Simulation summary

HSE06 gives NaPuCl5 (C2/c, No. 15) a calculated smallest direct gap of 2.38 eV.

r2SCAN, corrected for spin-orbit coupling gives K3Cu3Th2S7 (Cmcm, No. 63) a calculated smallest direct gap of 1.60 eV. In the lab, K3Cu3Th2S7 (Cmcm) shows an optical gap of 2.49 eV (at an unstated temperature, by optical spectroscopy).

HSE06 gives CuScSnSeS2 (Cmcm, No. 63) a calculated smallest direct gap of 1.93 eV, a bandgap calculated with spin–orbit coupling (SOC) of 1.25 eV and a calculated SOC-corrected minimum direct gap of 1.90 eV.

HSE06 predicts that Cs2KRh(CN)6 (P21/c, No. 14) has a calculated smallest direct gap of 7.16 eV and a bandgap calculated with spin–orbit coupling (SOC) of 7.10 eV.